Simulation summary

Sc3In3ZrSe8 [R-3m]
functional: r2SCAN+rVV10
Cv(50 K): 156 J/(mol K)
Cv(100 K): 274 J/(mol K)
Cv(200 K): 344 J/(mol K)
Cv(298 K): 360 J/(mol K)
Cv(600 K): 370 J/(mol K)
Cv(1000 K): 374 J/(mol K)

PtNiO3 [R-3, No. 148]
functional: r2SCAN+U
Cv(50 K): 10.5 J/(mol K)
Cv(100 K): 33.0 J/(mol K)
Cv(200 K): 70.0 J/(mol K)
Cv(298 K): 92.0 J/(mol K)
Cv(600 K): 114.5 J/(mol K)
Cv(1000 K): 121.0 J/(mol K)

AuPd2La5 [I4/mcm, No. 140]
functional: DFT (r2SCAN)
ΔE_hull: 41 meV/atom
cohesive energy: 4.54 eV/atom
Fermi-level density of states: 0.90 per eV per atom
bare linear specific-heat coefficient γb: 17.04 mJ/(mol K²)
crystal density: 8.07 g cm⁻³
formation energy per atom including spin-orbit coupling: -0.636 eV/atom

Sc4Sb3 [I-43d, No. 220]
functional: DFT (r2SCAN)
ΔE_hull: 16 meV/atom
cohesive energy: 4.41 eV/atom
Fermi-level density of states: 0.34 per eV per atom
bare linear specific-heat coefficient γb: 5.60 mJ/(mol K²)
crystal density: 5.47 g cm⁻³
formation energy per atom including spin-orbit coupling: -1.020 eV/atom

InAgCu2 [Imm2, No. 44]
functional: DFT (r2SCAN)
ΔE_hull: 78 meV/atom
cohesive energy: 3.23 eV/atom
Fermi-level density of states: 0.25 per eV per atom
bare linear specific-heat coefficient γb: 2.32 mJ/(mol K²)
crystal density: 9.46 g cm⁻³

NiCuO2 [P63/mmc, No. 194]
functional: r2SCAN+U
ΔE_hull: 123 meV/atom
Fermi-level density of states: 0.44 per eV per atom
bare linear specific-heat coefficient γb: 4.20 mJ/(mol K²)
crystal density: 6.06 g cm⁻³

Ni2Fe [Pnma, No. 62]
functional: DFT (r2SCAN)
ΔE_hull: 20 meV/atom
cohesive energy: 4.76 eV/atom
Fermi-level density of states: 0.55 per eV per atom
bare linear specific-heat coefficient γb: 3.90 mJ/(mol K²)
crystal density: 8.70 g cm⁻³
observed: Ni2Fe (awaruite, Pm-3m): density 8.1 g/cm³ (natural mineral, specific gravity, minor Co, S and SiO2)

Sn2Zr5Ge2 [Cmce, No. 64]
functional: DFT (r2SCAN)
ΔE_hull: 84 meV/atom
cohesive energy: 5.49 eV/atom
Fermi-level density of states: 0.62 per eV per atom
bare linear specific-heat coefficient γb: 13.23 mJ/(mol K²)
crystal density: 7.20 g cm⁻³
formation energy per atom including spin-orbit coupling: -0.743 eV/atom

PtMn3 [Pm-3m, No. 221]
functional: PBEsol+DMFT
electronic specific heat coefficient Cel/T: 57.44 mJ/(mol K²)

AlZn3Ag6 [P21/m, No. 11]
functional: DFT (r2SCAN)
ΔE_hull: 28 meV/atom
cohesive energy: 2.55 eV/atom
Fermi-level density of states: 0.25 per eV per atom
bare linear specific-heat coefficient γb: 5.8 mJ/(mol K²)
crystal density: 9.02 g cm⁻³

Pt4Ni3Ti2 [C2/m, No. 12]
functional: DFT (r2SCAN)
ΔE_hull: 73 meV/atom
cohesive energy: 5.77 eV/atom
Fermi-level density of states: 0.75 per eV per atom
bare linear specific-heat coefficient γb: 15.84 mJ/(mol K²)
crystal density: 14.22 g cm⁻³
formation energy per atom including spin-orbit coupling: -0.649 eV/atom

HgTl2GeTe4 [I-42m, No. 121]
functional: r2SCAN+rVV10
vib. entropy (50 K): 123.2 J/(mol K)
vib. entropy (100 K): 228.8 J/(mol K)
vib. entropy (200 K): 356.0 J/(mol K)
vib. entropy (298 K): 433.6 J/(mol K)
vib. entropy (600 K): 572.0 J/(mol K)
vib. entropy (1000 K): 673.6 J/(mol K)

D03 CoFe3
functional: DFT (r2SCAN)
Cv(50 K): 9.6 J/(mol K)
Cv(100 K): 43.6 J/(mol K)
Cv(200 K): 78.8 J/(mol K)
Cv(298 K): 89.6 J/(mol K)
Cv(600 K): 97.2 J/(mol K)
Cv(1000 K): 98.8 J/(mol K)

PdAg3F7 [Cm, No. 8]
functional: DFT (r2SCAN)
vib. entropy (50 K): 58 J/(mol K)
vib. entropy (100 K): 140 J/(mol K)
vib. entropy (200 K): 267 J/(mol K)
vib. entropy (298 K): 360 J/(mol K)
vib. entropy (600 K): 538 J/(mol K)
vib. entropy (1000 K): 675 J/(mol K)

Mg3RhCd2 [P4/mmm]
functional: PET-OMAD-S (machine-learned potential)
softest optical mode frequency at q = 0 (negative if unstable): 70.35 cm⁻¹
coefficient of linear expansion at 300 K averaged over the three principal axes: 18.35 ppm/°C
mode-averaged Grüneisen parameter at T = 300 K: 1.661
isobaric heat capacity at 300 K: 144.66 J/(mol K)
absolute entropy at 298.15 K: 214.38 J/(mol K)

ScZr6N8 [Fm-3m]
functional: DFT (r2SCAN)
ΔE_hull: 28 meV/atom
cohesive energy: 7.00 eV/atom
Fermi-level density of states: 0.16 per eV per atom
bare linear specific-heat coefficient γb: 5.5 mJ/(mol K²)
crystal density: 6.25 g cm⁻³

RuNiFe2P2 [Pmc21, No. 26]
functional: DFT (r2SCAN)
ΔE_hull: 22 meV/atom
cohesive energy: 4.95 eV/atom
Fermi-level density of states: 0.40 per eV per atom
bare linear specific-heat coefficient γb: 5.64 mJ/(mol K²)
crystal density: 8.12 g cm⁻³

Pt2CaSr7O12 [R32, No. 155]
functional: DFT (r2SCAN)
Cv(50 K): 86 J/(mol K)
Cv(100 K): 220 J/(mol K)
Cv(200 K): 383 J/(mol K)
Cv(298 K): 458 J/(mol K)
Cv(600 K): 521 J/(mol K)
Cv(1000 K): 539 J/(mol K)

InPt4Pd4 [I4/mmm, No. 139]
functional: DFT (r2SCAN)
ΔE_hull: 1 meV/atom
cohesive energy: 4.86 eV/atom
Fermi-level density of states: 1.00 per eV per atom
bare linear specific-heat coefficient γb: 21.24 mJ/(mol K²)
crystal density: 15.75 g cm⁻³
formation energy per atom including spin-orbit coupling: -0.240 eV/atom

CrLiP2O7 [P21, No. 4]
functional: r2SCAN+U
Cv(50 K): 16 J/(mol K)
Cv(100 K): 57 J/(mol K)
Cv(200 K): 128 J/(mol K)
Cv(298 K): 173 J/(mol K)
Cv(600 K): 234 J/(mol K)
Cv(1000 K): 257 J/(mol K)

RuMgO4 [P21/c, No. 14]
functional: DFT (r2SCAN)
vib. entropy (50 K): 4.2 J/(mol K)
vib. entropy (100 K): 18.6 J/(mol K)
vib. entropy (200 K): 59.4 J/(mol K)
vib. entropy (298 K): 98.4 J/(mol K)
vib. entropy (600 K): 186.6 J/(mol K)
vib. entropy (1000 K): 259.2 J/(mol K)

ThCr2Si2-type Co2SrSi2
functional: PBEsol+DMFT
electronic specific heat coefficient Cel/T: 5.505 mJ/(mol K²)

YTiIrZn [F-43m], on the lattice of YScIrZn
functional: PBEsol+DMFT
electronic specific heat coefficient Cel/T: 9.776 mJ/(mol K²)

NiCaO2 [R-3m, No. 166]
functional: harmonic phonons (r2SCAN, with PBEsol+U's Born charges)
r2SCAN first phonon gap ω_top/ω_bottom (no gap = 1): 1
zero-point energy (ZPE) calculated with r2SCAN: 58.5 meV/atom
vibrational entropy S_vib at 298 K (r2SCAN): 76.8 J/(mol K)
Cv (r2SCAN, harmonic, T = 298 K): 81.6 J/(mol K)
CV per unit volume at 298 K (r²SCAN, harmonic): 3.06 MJ/(m³·K)

ErNa3Cl6 [P21/c, No. 14]
functional: r2SCAN+rVV10
Cv(50 K): 93 J/(mol K)
Cv(100 K): 173 J/(mol K)
Cv(200 K): 224 J/(mol K)
Cv(298 K): 237 J/(mol K)
Cv(600 K): 246 J/(mol K)
Cv(1000 K): 248 J/(mol K)

Ir2CrW [I4/mmm, No. 139]
functional: DFT (r2SCAN)
ΔE_hull: 34 meV/atom
cohesive energy: 6.67 eV/atom
Fermi-level density of states: 0.61 per eV per atom
bare linear specific-heat coefficient γb: 5.76 mJ/(mol K²)
crystal density: 18.16 g cm⁻³
formation energy per atom including spin-orbit coupling: -0.238 eV/atom

B20 CoSi [P213, No. 198]
functional: DFT-PBEsol
softest optical mode frequency at q = 0 (negative if unstable): 202.8 cm⁻¹
coefficient of linear expansion at 300 K averaged over the three principal axes: 8.271 ppm/°C
mode-averaged Grüneisen parameter at T = 300 K: 1.815
isobaric heat capacity at 300 K: 42.68 J/(mol K)
absolute entropy at 298.15 K: 40.18 J/(mol K)
observed: linear thermal expansion coefficient 10.4 10⁻⁶/K (300 K, dilatometry), heat capacity 10.6 cal/(mol K) (293 K), standard entropy 10.3 cal/(mol K) (single crystal, 298 K)

A15 Zr3Au [Pm-3n]
functional: DFT (r2SCAN)
Cv(50 K): 39.6 J/(mol K)
Cv(100 K): 74.8 J/(mol K)
Cv(200 K): 92.4 J/(mol K)
Cv(298 K): 96.4 J/(mol K)
Cv(600 K): 98.8 J/(mol K)
Cv(1000 K): 99.6 J/(mol K)

Ru3Co [P-6m2, No. 187]
functional: DFT (r2SCAN)
Cp(300 K): 96.8 J/(mol K)
mass-specific heat capacity at 300 K: 0.267 kJ/(kg K)
electronic part of the specific heat: 2.4 J/(mol K)

Ba2PdAuSb2 [P-6m2]
functional: r2SCAN+rVV10
ΔE_hull: 0.0 meV/atom
cohesive energy: 4.10 eV/atom
Fermi-level density of states: 0.22 per eV per atom
bare linear specific-heat coefficient γb: 3.06 mJ/(mol K²)
crystal density: 7.52 g cm⁻³
formation energy per atom including spin-orbit coupling: -1.046 eV/atom

Cu4FeV [Cmmm, No. 65]
functional: PBEsol+DMFT
electronic specific heat coefficient Cel/T: 13.308 mJ/(mol K²)

Sc6PtO12 [R-3, No. 148]
functional: DFT (r2SCAN)
Cv(50 K): 40 J/(mol K)
Cv(100 K): 127 J/(mol K)
Cv(200 K): 281 J/(mol K)
Cv(298 K): 361 J/(mol K)
Cv(600 K): 441 J/(mol K)
Cv(1000 K): 462 J/(mol K)